DFT results

crystal  space group  case  experiment  method  remark  result
Tl₂Nb₃Br₉  C2/m, No. 12  -  -  r2SCAN+rVV10  without LO-TO splitting  highest optical phonon frequency at Γ 290 cm-1
Y₆SbTe₂Se₃  C2/m, No. 12  -  -  r2SCAN+rVV10  -  imaginary part of the dielectric constant due to interband transitions at 3 eV 4.7; imaginary part of the dielectric constant due to interband transitions at 5 eV 7.6
AuCuSi  F4̄3m, No. 216  (110) surface plane, 8.1 Å film  -  DFT (LDA)  doubtful  WF 4.92 eV
KAg2PS4  I-42m  -  optical gap = 2.92 eV (at an unstated temperature, from a Tauc plot)  hybrid DFT (HSE06)  -  calculated band-gap energy 2.40 eV
Ni2Pd3Cu3  Immm  -  -  DFT (r2SCAN)  -  product of resistivity and electron mean free path along the least favourable axis 13.5 ×10⁻¹⁶ Ω m²; spin polarisation of the current 37 %
K₃AgNi₂F₉  C2/m, No. 12  -  -  r2SCAN+U  -  E_f -2.45 eV/atom
SrCdB₂O₅  C2/c, No. 15  -  -  DFT (r2SCAN)  -  single-crystal elastic constant C44 32.5 GPa; single-crystal elastic constant C55 41.1 GPa; single-crystal elastic constant C66 40.0 GPa; single-crystal elastic constant C15 -14.2 GPa; single-crystal elastic constant C25 11.9 GPa; single-crystal elastic constant C35 -19.5 GPa
Al0.75Ga0.25As0.625Sb0.375/GaAs0.5625Sb0.4375 on InP(001)  -  -  -  HSE06 with spin–orbit coupling  -  conduction band offset of the second layer with respect to the first layer -0.480 eV; valence band offset of the first layer with respect to the second layer -0.357 eV; calculated band gap Eg of the first layer 1.528 eV; calculated band gap Eg of the second layer 0.690 eV
HfZrSe₂Te₂  P3̄m1, No. 164  -  -  hybrid DFT (HSE06)  doubtful  calculated direct band gap 1.062 eV
Cs₂CuI₂Cl₄  I4/mmm, No. 139  -  -  r2SCAN+rVV10  -  mean atoms-in-molecules (AIM) charge on Cs 0.87 e; mean atoms-in-molecules (AIM) charge on Cu 0.92 e; mean atoms-in-molecules (AIM) charge on I -0.03 e; mean atoms-in-molecules (AIM) charge on Cl -0.65 e
Y4Te3Se3S  C2  -  -  TM  doubtful: the cell and its end members may not have kept one structure  enthalpy of mixing ΔH_mix from the C2/m end members Y₄Te₃S₄ and Y₄Te₃Se₄ 6.721 meV/atom
Al₂TeSe₄  I4/m, No. 87  at 600 K  -  r2SCAN+rVV10  -  lattice contribution to the thermal conductivity 2.4 W/(m·K); isotopically pure lattice thermal conductivity 2.4 W/(m·K); κL at 100 nm grain size 1.7 W/(m·K); phononic thermal diffusivity 1.5 mm²/s; volumetric heat capacity at constant volume 1.57 MJ/(m³ K); specific-heat-weighted anharmonic phonon linewidth in percent of frequency 2.7
ScGaN₂  R3̄m, No. 166  +1.6% uniaxial strain along [11-20]  -  r2SCAN+rVV10  -  calculated band-gap energy 1.83 eV
Zn₂InSbO₆  R3, No. 146  at 300 K  -  DFT (r2SCAN)  -  lattice contribution to the thermal conductivity 5.3 W/(m·K); isotopically pure lattice thermal conductivity 5.3 W/(m·K); κL at 100 nm grain size 3.5 W/(m·K); phononic thermal diffusivity 1.9 mm²/s; volumetric heat capacity at constant volume 2.85 MJ/(m³ K); specific-heat-weighted anharmonic phonon linewidth in percent of frequency 2.6
K₂NaCuF₆  Fm3̄m, No. 225  -  -  DFT (r2SCAN)  -  average QTAIM atomic volume of K 18.5 Å³; average QTAIM atomic volume of Na 7.3 Å³; average QTAIM atomic volume of Cu 6.9 Å³; average QTAIM atomic volume of F 14.3 Å³
Ca3Ge2P4  P21/c  electrons  -  r2SCAN with spin–orbit coupling  The undoped crystal's own electrons and holes change the coefficient by 10 μV/K or more up to 10¹⁸ per cm³ at 900 K, and the second set's often at heavier doping and lower temperature too. Those values hang on the gap, and on giving electrons and holes the same relaxation time. r2SCAN usually makes a gap too narrow. HSE06 gives these bands a gap of 1.37 eV  (PF/τ)_max (300 K, abs(S) ≥ 100 μV/K) 11 ×10¹⁰ W/(m K² s)
Zr2FeGe2  P4/mbm  -  -  DFT (r2SCAN)  -  reflectance at 450 nm 41 %; reflectance at 550 nm 45 %; reflectance at 633 nm 47 %; reflectance at 650 nm 48 %
MnNi3Ga2  P-3m1  (10-10) surface, 14.0 Å film  -  DFT-PBEsol  -  average DOS within approximately ±0.2 eV of the Fermi level 0.596 states/eV per atom; spin polarization near EF -22.43 %; maximum local spin moment 3.340 μB
Sc8Ti  I4/mmm  -  -  DFT (r2SCAN)  -  Sc 3d orbital occupancy per atom 1.9; band center ε_3d − EF of occupied Sc states -0.87 eV; Ti 3d orbital occupancy per atom 2.8; band center ε_3d − EF of occupied Ti states -0.89 eV
AsSeCl  P2₁/m, No. 11  -  -  rVV10  -  electron effective mass 0.28 m_e
Cs2K2IrO4  C2/m  -  -  DFT (r2SCAN)  -  electron effective mass 13.00 m_e
Sr₃CaZn₈  R3m, No. 160  -  -  DFT (r2SCAN)  -  dip position in the reflection spectrum 530 nm; reflectance at the dip 65 %
NiPdSe₄  P2/m, No. 10  -  -  r2SCAN+rVV10  -  imaginary part of the dielectric constant due to interband transitions at 0.5 eV 53; imaginary part of the dielectric constant due to interband transitions at 0.75 eV 44; imaginary part of the dielectric constant due to interband transitions at 1 eV 40; imaginary part of the dielectric constant due to interband transitions at 1.25 eV 37; imaginary part of the dielectric constant due to interband transitions at 1.5 eV 31; imaginary part of the dielectric constant due to interband transitions at 2 eV 27
BiTaO₄  I4₁/a, No. 88  -  BiTaO4 (phase not stated): density = 9.149 g/cm³ (from XRD lattice parameters)  DFT (r2SCAN)  -  energy above hull (E_hull) 66 meV/atom; E_coh per atom 5.96 eV/atom; calculated density 9.40 g/cm^3; formation energy with SOC -2.264 eV/atom